Calculated properties

compound; space group; method; result; measured
β-mercurous molybdate; -; r2SCAN+rVV10; theoretical least direct gap 2.12 eV; -
Li2CuAlP2; I-42d; DFT-HSE06; theoretical least direct gap 1.56 eV; -
CaCl₆Li₂Mg; C2/c; DFT-r2SCAN; theoretical least direct gap 6.05 eV; -
BaPb2V2O8; R-3m; DFT-HSE06; theoretical least direct gap 4.58 eV; -
O₁₂Rb₂Sr₂W₃; R3̄; DFT-r2SCAN; theoretical least direct gap 2.55 eV; -
F₆KMgRh; P312; DFT-HSE06; theoretical least direct gap 4.64 eV; -
AsGaSSn; R3m; DFT-PBE; theoretical least direct gap 0.73 eV; -
thallium(I) nitrate; Pnma; DFT-HSE06; theoretical least direct gap 4.36 eV; -
tin thiohypodiphosphate; R3̄; HSE06+D3; "theoretical least direct gap 2.26 eV; density 3.56 g/cm³; energy above competing phases 74 meV/atom"; Sn2P2S6 (monoclinic, first modification): density = 3.55 g/cm³ (X-ray density)
Mg3P2; P-3m1; r2SCAN+rVV10; theoretical least direct gap 2.54 eV; Mg3P2 (Ia-3): band gap = 1.6 eV (approximate value)
IrTe6Cl3; R-3c; DFT-HSE06; theoretical least direct gap 2.01 eV; -
As₂S₁₇Zn₁₄; Cm; DFT-HSE06; theoretical least direct gap 2.40 eV; -
RaBa2(O2)3; I4/mmm; DFT-HSE06; theoretical least direct gap 3.86 eV; -
Tl2Ba2O5; Pnma; DFT-HSE06; "theoretical least direct gap 1.25 eV; theoretical band gap with spin-orbit coupling 1.25 eV"; -
rock-salt lithium chloride; -; DFT-HSE06; "theoretical least direct gap 7.78 eV; density 2.11 g/cm³"; band gap = 9.4 eV (NaCl structure), density = 2.068 g/cm³ (rock salt, 295 K, X-ray density)
BYF; C2/m; DFT-HSE06; theoretical least direct gap 9.62 eV; -
InSn2F5; P-1; DFT-HSE06; theoretical least direct gap 3.61 eV; -
FO₂PbSc; P4mm; DFT-HSE06; theoretical least direct gap 3.85 eV; -
AgK; Fm3̄m; DFT-HSE06; "theoretical least direct gap 1.60 eV; density 2.74 g/cm³; energy above competing phases 178 meV/atom"; -
scheelite-type calcium tungstate; -; DFT-HSE06; "theoretical least direct gap 5.83 eV; density 6.05 g/cm³; energy above competing phases -115 meV/atom"; density = 6.1 g/cm³ (scheelite, specific gravity)
CaSO4; I41/a; DFT-r2SCAN; theoretical least direct gap 6.89 eV; -
cubic rubidium hexabromotellurate; -; HSEsol; "theoretical least direct gap 2.80 eV; theoretical band gap with spin-orbit coupling 2.37 eV; density 4.20 g/cm³; energy above competing phases -64 meV/atom"; optical gap = 2.07 eV (powder, UV-visible absorption edge)
stannous chloride; P31m; r2SCAN+rVV10; "theoretical least direct gap 2.66 eV; theoretical band gap with spin-orbit coupling 2.62 eV"; SnCl2 (Pnma): band gap = 3.9 eV (300 K, diffuse reflectance)
lanthanum tantalate; Cmc2₁; DFT-HSE06; theoretical least direct gap 5.03 eV; -